{"compound": "Zn2(SeO3)F2", "space_group": "Pnma", "method": "DFT (r2SCAN)", "calculated energy band gap [eV]": 5.0}
{"compound": "orpiment (arsenic trisulfide)", "method": "r²SCAN+rVV10", "calculated energy band gap [eV]": 1.9, "experiment": "band gap 2.7 eV (monoclinic alpha (orpiment), optical absorption)"}
{"compound": "Al3 Nb1 Pd6 Ta2", "space_group": "#65", "method": "hybrid DFT (HSE06)", "calculated energy band gap [eV]": 0.0}
{"compound": "Y4GaN3", "space_group": "P63/mmc", "method": "hybrid DFT (HSE06)", "calculated energy band gap [eV]": 0.0}
{"compound": "Pb7STe6", "space_group": "R-3m", "method": "hybrid DFT (HSE06)", "calculated energy band gap [eV]": 1.1}
{"compound": "V6Sn2O", "space_group": "P-3m1", "method": "DFT-LDA", "calculated energy band gap [eV]": 0.0}
{"compound": "F6 In1 Mn1 Na1", "space_group": "#102", "method": "hybrid DFT (HSE06)", "calculated energy band gap [eV]": 4.2}
{"compound": "Cd1 Mg2 S1 Se3 Zn1", "space_group": "#8", "method": "DD-r²SCANH", "calculated energy band gap [eV]": 3.5}